## crystalline IrRe on amorphous HfO2
r2SCAN with HSE06 band edges results
remark: a learned potential made the glass; doubtful
p-type SBH: 3.367 eV

## NdGa2Al2 (I4/mmm)
r²SCAN results
C11: 117 GPa
C12: 72.5 GPa
C13: 54.7 GPa
C33: 140 GPa
C44: 24.7 GPa
C66: 51.3 GPa

## BeZnTe2 (P-4m2)
PBEsol results
computed Eg: 1.5 eV

## DyIrSi3 (I4mm), holes
HSE06 results
Seebeck coefficient S at T = 600 K and doping concentration 1e+18 cm⁻³: 4 uV/K
Seebeck coefficient S at T = 600 K and doping concentration 1e+19 cm⁻³: 4 uV/K
Seebeck coefficient S at T = 600 K and doping concentration 1e+20 cm⁻³: 4 uV/K
Seebeck coefficient S at T = 600 K and doping concentration 1e+21 cm⁻³: 3 uV/K

## 6H-ZnS (P63mc), Pt substituting for Zn (site 1 of 3), 4.17% Pt
HSE06 results
computed largest gap near EF: 1.347 eV
computed E_gap (HOMO-LUMO): 0.000 eV
maximum spin magnetic moment on a single atom: 0.951 Bohr magnetons
measured: undoped ZnS (6H, P63mc): band gap 3.84 eV

## KHg2RhBr8 (P-1)
r2SCAN+rVV10 results
Vzz at the K nucleus: -1.61 ×10²¹ V/m²
potassium electric field gradient (EFG) asymmetry parameter: 0.96
modulus of the potassium nuclear quadrupole coupling e²Qq/h: 2.35 MHz
highest nuclear quadrupole resonance frequency of potassium: 1.35 MHz
Vzz at the Rh nucleus: -2.45 ×10²¹ V/m²
rhodium electric field gradient (EFG) asymmetry parameter: 0.26

## alpha-gallium mononitride, complex of boron at the gallium position and the gallium self-interstitial
HSE06 results
trap level Et − Ev (1+/0): 3.05 eV
trap depth Ec − Et (1+/0): 0.15 eV

## Mg2SeTe (P3m1), -1.5% biaxial strain in the (0001) plane, other dimensions held
BLYP+D3(BJ) results
strain energy Es: 4.477 meV per atom
⟨σ∥⟩ (tension positive): -1.741 GPa

## SrRhPt2Ga4 (R-3m)
r²SCAN results
computed Eg: 0.0 eV

## Y2Au3Ga2 (C2/m)
r²SCAN results
remark: metallic, and in good metals electrons carry most of the heat
bulk/shear modulus ratio: 2.56
compressional wave velocity: 3.81 km s⁻¹
shear sound velocity: 1.93 km s⁻¹
vm: 2.16 km s⁻¹
Debye temperature: 237 K
minimum lattice thermal conductivity: 0.58 W/mK

## morinite (NaCa2Al2(PO4)2(OH)F4·2H2O), at 300 K
r²SCAN results
lattice contribution to the thermal conductivity: 2.7 W/mK
phonon thermal conductivity of the isotopically pure crystal: 2.7 W/mK
κ_lat (grain size 100 nm): 2.2 W/mK
lattice contribution to the thermal diffusivity: 1.0 mm²/s
heat capacity at constant volume (Cv): 2.56 MJ/(m³ K)
specific-heat-weighted anharmonic phonon linewidth in percent of frequency: 2.1

## BaAuSn2 (Cmcm)
r²SCAN results
average interband ε₂ between 800 and 2500 nm: 24

## CaCu2SnGeTe4 (Cm)
HSE06 results
computed smallest valence-to-conduction band separation at the same k-point: 0.92 eV

## Sr3Bi2Te6 (R-3m)
rev-vdW-DF2 results
directionally averaged hole effective mass (harmonic mean): 0.669 m_0

## Rb2CuVTe2Se2 (Fdd2)
r2SCAN+rVV10 results
density: 4.55 g/cm³
decomposition energy (negative if stable): 29 meV per atom
cohesive energy Ec: 3.52 eV/atom

## Ti4Ir5Cu (P4/mmm)
r²SCAN results
plasma frequency: 3.91 eV
rms electron group velocity at EF: 3.58 ×10⁵ m/s
bulk resistivity × electron mean free path: 12.2 ×10⁻¹⁶ Ω m²
smallest principal plasma frequency: 1.05 eV
ħω_p (max): 4.73 eV
figure of merit ρλ along the optimal transport axis: 8.36 ×10⁻¹⁶ Ω m²

## MgHg4Se5 (I-4m2)
GW (G0W0@HSE06) results
computed Eg: 0.6 eV

## LaFeIn2 (Cmcm)
r²SCAN results
Vzz at the In nucleus: 10.2 ×10²¹ V/m²
indium electric field gradient (EFG) asymmetry parameter: 0.14
modulus of the indium nuclear quadrupole coupling e²Qq/h: 190 MHz
highest nuclear quadrupole resonance frequency of indium: 31.7 MHz

## AuZn2 (Cmcm)
r²SCAN results
avg. Bader vol. (Au): 20.5 Å³
avg. Bader vol. (Zn): 12.5 Å³

## BaCaSn (Pnma)
r²SCAN results
orientationally averaged clamped-ion permittivity: 14.15

## Cu4SiP8 (I41/a)
HSE06+SOC results
Seebeck tensor component Saa at 900 K without doping: -171 uV/K
intrinsic Scc(900 K): -306 uV/K

## ScRhAl2 (Cmcm)
r²SCAN results
volume: 17 Å³ per atom

## Ba2YFe3O8 (P4/mmm)
r2SCAN+U results
volume: 13 Å³ per atom

## Cr2Ru (Fd-3m)
r²SCAN results
formation energy: 0.2 eV/atom

## RbCuH2F8 (C2/m)
r²SCAN results
4p orbital population per Rb atom (occupied states): 6.0
rubidium 4p band centre (filled states only, valence band top at zero): -6.10 eV
3d orbital population per Cu atom (occupied states): 8.4
copper 3d band centre (filled states only, valence band top at zero): -4.92 eV
1s orbital population per H atom (occupied states): 0.3
hydrogen 1s band centre (filled states only, valence band top at zero): -4.96 eV

## ScIrSb (Pnma)
r²SCAN results
CIELAB lightness L*: 71
a*: -1
b* coordinate in CIELAB colour space: -1
colour coordinate C* (CIELAB): 2

## Be2Zn5S7 (R3m)
PBEsol results
lowest zone-center optical phonon frequency (negative if imaginary): 41.22 1/cm

## MnIn4SnS8 (R3m)
r2SCAN+SOC results
spin contribution to the magnetization: 0.18 T

## MgCd2HgSe4 (I-42m), -2.4% biaxial strain in the (001) plane
PET-MAD-S 1.6 (machine-learned potential) results
remark: without LO-TO splitting
ω_max(Γ): 297 1/cm

## BeB2O4 (I-42d)
G0W0@r2SCAN results
computed difference between the direct and fundamental G0W0 band gaps without excitonic effects: 0.21 eV

## CaH4I2O10·4H2O (C2/c)
r2SCAN+rVV10 results
1s orbital population per H atom (occupied states): 0.3
hydrogen 1s band centre (filled states only, valence band top at zero): -6.06 eV
5p orbital population per I atom (occupied states): 1.6
iodine 5p band centre (filled states only, valence band top at zero): -6.04 eV
2p orbital population per O atom (occupied states): 5.0
oxygen 2p band centre (filled states only, valence band top at zero): -2.43 eV

## zirconium(IV) oxide (P21/m)
r²SCAN results
volume: 12 Å³ per atom
measured: ZrO2 (P21/c): volume 11.88 Å³/atom (diffraction)